rock-salt thallous iodide; PBEsol; total (electronic + ionic) dielectric constant: 17.8 [measured: TlI (Cmcm): static permittivity = 20.4]
Na4Li5(BO3)3 (space group C2/c); r2SCAN; total (electronic + ionic) dielectric constant: 8.1
CaAlTaO5 (space group #15); r2SCAN; total (electronic + ionic) dielectric constant: 27.3
La2WO6 (space group #31), -1.5% biaxial strain in the (001) plane; PBEsol; total (electronic + ionic) dielectric constant: 21.4
CoW2Cl10 (space group Cc); r²SCAN+U+rVV10 and HSE06; total (electronic + ionic) dielectric constant: 7.4
MgMn2F6 (space group #136); r²SCAN+U and HSE06; total (electronic + ionic) dielectric constant: 6.5
orthorhombic terbium manganite; r²SCAN+U and HSE06; total (electronic + ionic) dielectric constant: 16.9 [measured: static permittivity = 17.66 (single crystal, along b, 300 K, infrared reflectivity)]
Cs3LiSi4As4Te4 (space group R3m); r2SCAN; total (electronic + ionic) dielectric constant: 5.7
BaPbF6 (space group R-3), +4.5% shear strain between [1-100] and [0001]; PBEsol; total (electronic + ionic) dielectric constant: 11.7
RbLaO2 (space group P63/mmc); r²SCAN+D4; total (electronic + ionic) dielectric constant: 17.4
thortveitite-type scandium pyrosilicate, +3% biaxial strain in the (100) plane, other dimensions held; r²SCAN+D3(BJ)-ATM; total (electronic + ionic) dielectric constant: 10.9
Sr2Cr2OSe2F2 (space group I4/mmm); r²SCAN+U and HSE06; total (electronic + ionic) dielectric constant: 13.5
BiSbTeSe2 (space group #160); RPBE (remark: it relaxed far from the starting structure); total (electronic + ionic) dielectric constant: 61.4 [measured: BiSbTeSe2 (alloy, R-3m): static permittivity = 200 (in the basal plane, Drude-Lorentz fit of far-infrared reflectivity)]
magnesium hexafluoroantimonate (space group #2); r²SCAN and r²SCAN+rVV10; total (electronic + ionic) dielectric constant: 4.4
Sm3NiAlS7 (space group #173); r²SCAN and HSE06; total (electronic + ionic) dielectric constant: 14.6
InGa2AlO6 (space group #148), +1.5% biaxial strain in the (0001) plane; r2SCAN; total (electronic + ionic) dielectric constant: 14.1
SrBi2O4 (space group #166); HSE06+D3; total (electronic + ionic) dielectric constant: 10.4
Bi2Cu2O2TeS (space group #99); r2SCAN; total (electronic + ionic) dielectric constant: 113.0
ScGaN2 (space group #156), at 6 GPa; PBEsol; total (electronic + ionic) dielectric constant: 12.4
LiSiNO (space group #59); PBEsol; total (electronic + ionic) dielectric constant: 16.4
NiPSe3 (space group C2/m); r²SCAN+rVV10 and PBEsol+U; total (electronic + ionic) dielectric constant: 11.8
Mg2ZrSiO6 (space group R3); PBEsol; total (electronic + ionic) dielectric constant: 16.5
Sr-åkermanite (Sr2MgSi2O7) (space group P-421m); r2SCAN; total (electronic + ionic) dielectric constant: 7.8 [measured: static permittivity = 8.3 (polycrystal, microwave measurement)]
Y4S3O4 (space group Amm2); r²SCAN+D3(BJ); total (electronic + ionic) dielectric constant: 16.1